Simulation summary

According to r2SCAN+rVV10, Cs2KBi (space group P63/mmc) has a net magnetic moment of 0.00 μB per atom.

According to PBE, the (11-20) surface of AuGaTe2 (space group R3m) (6.8 Å film) has a surface energy of 0.15 J/m².

As measured, InP (F-43m) has a highest zone-centre phonon of 304 cm⁻¹ (at room temperature, by Raman scattering, on a single crystal). At the LDA level, zinc-blende InP (space group F-43m) (at 4 GPa) (remark: without LO-TO splitting) shows a highest zone-center phonon frequency of 323 cm⁻¹.

According to r2SCAN+rVV10, Br5 Ge1 Mg2 P1 (space group P3m1) has a volume of 26.1 Å³ per atom.

According to r2SCAN, Li13Mg8Cu15Sb4 (lithium magnesium copper antimonide) (space group P-3m1) has a least plasma energy over polarisations of 0.29 eV and a ratio of the second-greatest to the greatest of the three principal plasma energies of 1.

According to PBEsol+DMFT at 600 K with a fixed double counting, paramagnetic, the Ti-Mn-Cu compound Ti2MnCu (space group P4/nmm) has a paramagnet's gap by DMFT of 0.0 eV, a mass enhancement by DMFT of 1.2, an electronic heat capacity coefficient γ by DMFT, per formula unit of 10.8 mJ/(mol K²), a largest instantaneous local moment along one axis by DMFT of 1.82 μB and a paramagnet's largest lasting local moment along one axis by DMFT of 0.2 μB.

At the r2SCAN level, RbGdPt6B2 (rubidium gadolinium platinum boride) (space group P6/mmm) shows a bulk modulus of 50 GPa.

According to PBEsol, Reuss's bound at 300 K, ScTi2B6 (space group P6/mmm) has a Reuss bulk modulus at 300 K by PBEsol of 230 GPa.

In the lab, In (I4/mmm) at ambient pressure shows a volume of 25.49 Å³/atom (diffraction). At the PBE level, In (space group I4/mmm) (at 0.5 GPa) shows a volume of 27.1 Å³ per atom.

According to r2SCAN+rVV10, Br1 Cl1 Gd1 (space group R3m) (remark: the magnetic order is undecided) has a largest atomic moment of 7.30 μB, a magnetisation of 1.12 T and a lead of parallel spins over the best other order of 0.5 meV per magnetic atom.

At the PBEsol level, As2 Ga5 P2 Sb1 (space group I-4m2) shows a hole mass (harmonic mean over directions) of 0.103 m_e.

According to r2SCAN+rVV10, Na2BaNiSi3 (sodium barium nickel silicide) (space group Cmcm) has a volume of 23.6 Å³ per atom.

At the PET-MAD-S 1.6 (machine-learned potential) level, Sc2InAlN4 (scandium indium aluminum nitride) (space group R3m) shows a shear modulus (Hill average) of 140.6 GPa, a Young's modulus (Hill average) of 345.9 GPa, an elastic constant C11 of 418.2 GPa, an elastic constant C12 of 132.1 GPa, an elastic constant C13 of 92.87 GPa and an elastic constant C33 of 450.4 GPa.

At the a learned potential, on a structure that the potential relaxed and DFT didn't level, BaLaPt2 (space group Amm2) shows a volume by a learned potential, on a structure that it relaxed and DFT didn't of 26.53 Å³ per atom, a formation energy by a learned potential, on a structure that it relaxed and DFT didn't of -0.844 eV per atom and an energy above rivals by a learned potential, on a structure that it relaxed and DFT didn't of 76 meV per atom.

According to HSE06, H1 Lu2 Nb1 O6 (space group P-1) has a theoretical least direct gap of 5.12 eV.

At the PBEsol+DMFT at 600 K level, BaMnO2 (barium manganese oxide) (space group P3121) (double counting: following, kelvin: 600) shows a magnetic ions' share of the states at the poorer edge of the gap by DMFT, taken as 0 if there is no gap or a wide band sets it of 2 % and a mean lasting moment of the Mn atoms by DMFT of 4.7 μB.